Calculations on Sc₃Se(100) (Cmcm, No. 63) (Sc₃Se-terminated, with Sc₃Se beneath) with r²SCAN yield a surface energy σ of 1.25 J/m².
Calculations on a film of Pt(001) on rutile-structured TiO₂(100) with r²SCAN+rVV10 (remark: this method failed a lab check: a work of adhesion's change between two substrates) yield a separation work of 0.87 J/m², a work of adhesion W_ad (at most 2γ_metal) of 0.87 J/m² and an equilibrium contact angle of 131 °.
Calculations on Pt9InAl2 (P4/mmm) with r²SCAN yield a volume-specific absorption cross-section σ_abs/V of a small sphere in H₂O (400–700 nm) of 10 μm²/μm³ and a volume-specific absorption cross-section σ_abs/V of a small sphere in H₂O (700–1350 nm) of 3.9 μm²/μm³.
With r²SCAN, we obtain for Ga₂La (P6/mmm, No. 191) a mean net atomic charge of La from Bader analysis of 1.47 e and a mean net atomic charge of Ga from Bader analysis of -0.73 e.
With r²SCAN, we obtain for InHg₂AgSe₄ (I4̄2m, No. 121) (-1% biaxial strain in the (001) plane) an a-axis lattice constant of 6.106 Å, a lattice constant c of 12.30 Å, a mass density of 6.805 g/cm³, a mean nearest-neighbour distance of 2.630 Å, a minimum distance from Ag to its nearest neighbors of 2.639 Å and a first-shell Ag bond distance (max.) of 2.639 Å.
With r²SCAN, we obtain for Al₂Pd₂Sc (C2/m, No. 12) a ρλ product along the least favorable axis of 23.9 ×10⁻¹⁶ Ω m².
Calculations on Pt5Cu3 (P1) with r²SCAN yield a real part ε_1 of the complex permittivity for 633 nm light of -17 and an ε″(633 nm) of 24.
Calculations on Sr2Co(PO4)2 (P21/c) with r²SCAN+U yield a bulk modulus of 75 GPa.
Calculations on ZnHgCsCl₅ (C2/c, No. 15) with r²SCAN+rVV10 yield a Zn quadrupolar coupling magnitude of 3.48 MHz and a position of the highest-frequency peak in the zinc NQR spectrum of 0.980 MHz.
Calculations on TaLaRa₂O₆ (C2/m, No. 12) with r²SCAN yield a band gap pressure coefficient of 12.5 meV/GPa, a computed dE_g/d ln V of -1.62 eV, a computed hydrostatic deformation potential of the lowest direct gap (dE/d ln V) of -3.03 eV and a B of 130 GPa.
With r²SCAN, we obtain for Al₃Ni₁₂Fe (P4/mmm, No. 123) an average volume per atom of 10.9 Å³/atom.
Calculations on CuK₂Cs₄Si₂O₈ (P4₂/mnm, No. 136) with r²SCAN yield a vib. free energy (50 K) of 56 meV atom⁻¹, a vib. free energy (100 K) of 52 meV atom⁻¹, a vib. free energy (200 K) of 34 meV atom⁻¹, a vib. free energy (298 K) of 8 meV atom⁻¹, a vib. free energy (600 K) of -110 meV atom⁻¹ and a vib. free energy (1000 K) of -322 meV atom⁻¹.
Calculations on the (001) surface of Ba2SnTe5 (Pnma) (ending in 2 Te over Sn) with r²SCAN+rVV10 yield an isotropic surface stress f (tensile positive) of 0.4 N/m.
With PBEsol+DMFT, we obtain for CoIr₃ (P6̄m2, No. 187) a largest screened d-shell local moment in the paramagnetic phase of 0.857 Bohr magnetons and a max. instantaneous d moment of 1.704 Bohr magnetons.
With r²SCAN+rVV10, we obtain for CoSbSe₃ (Pnma, No. 62) a bulk modulus of 50 GPa.
Calculations on Na₂UO₅B(001) (Cmcm, No. 63) (terminated by half a plane of Na, with O beneath, from the bulk band edges) with r²SCAN+U yield a CBM depth below vacuum of 1.74 eV.
With r²SCAN, we obtain for CuBiSCl₂ (Cmcm, No. 63) an average volume per atom of 21.9 Å³/atom. When CuBiSCl2 (Cmcm) is measured, the volume is 21.81 Å³/atom (diffraction).
Calculations on Pd(111) on Li3PO4(110) (lithiophosphate structure) with r²SCAN+rVV10 with HSE06 band edges yield an n-type Schottky barrier height of 5.07 eV.
Calculations on Al₂Mn₃Si₃O₁₂ (Ia3̄d, No. 230) (at 600 K) with r²SCAN+U yield a third- to second-order force ratio F_3/F_2 in percent at classical thermal displacements of 17, a percent of heat-carrying phonon scattering due to four-phonon processes of 14 and a wave-like tunneling share of κ_L in percent of 54.
Calculations on SnAlSe₂ (I4/mcm, No. 140) with r²SCAN + spin-orbit coupling (remark: The undoped crystal's own electrons and holes change the coefficient by 10 μV/K or more up to 10²¹ per cm³ at 300 K, up to 10²¹ at 600 K and up to 10²¹ at 900 K, and the second set's often at heavier doping and lower temperature too. Those values, of which some even have their sign reversed, hang on the overlap, and on giving electrons and holes the same relaxation time. r2SCAN can close a real gap. HSE06 gives these bands no gap) yield a thermoelectric power of the undoped crystal parallel to the a axis at 300 K of -35 μV K⁻¹, a thermoelectric power of the undoped crystal parallel to the a axis at 600 K of -59 μV K⁻¹, a thermoelectric power of the undoped crystal parallel to the a axis at 900 K of -78 μV K⁻¹, an undoped thermopower at 300 K with ∇T along c of 7 μV K⁻¹, an undoped thermopower at 600 K with ∇T along c of 14 μV K⁻¹ and an undoped thermopower at 900 K with ∇T along c of 18 μV K⁻¹.
Calculations on Cr₂ScRbO₈ (C2/m, No. 12) with r²SCAN yield a mean on-site interatomic force constant (IFC) for Rb of 27 N/m, a mean on-site interatomic force constant (IFC) for Sc of 225 N/m, a mean on-site interatomic force constant (IFC) for Cr of 1014 N/m and a mean on-site interatomic force constant (IFC) for O of 270 N/m.
With r²SCAN, we obtain for InSc (Cmcm, No. 63) a closest In–In contact distance of 2.87 Å and a minimum scandium–indium bond distance d_min of 2.88 Å.
Calculations on SnGeO₄ (I4₁md, No. 109) with optB88-vdW yield an average volume per atom of 11.1 Å³/atom.
With HSE06 + spin-orbit coupling, we obtain for electrons in AuSnAs (C2) a Seebeck coefficient (1e+18 cm⁻³ doping, 900 K) of -38 μV K⁻¹, a Seebeck coefficient (1e+19 cm⁻³ doping, 900 K) of -91 μV K⁻¹, a Seebeck coefficient (1e+20 cm⁻³ doping, 900 K) of -231 μV K⁻¹ and a Seebeck coefficient (1e+21 cm⁻³ doping, 900 K) of -106 μV K⁻¹.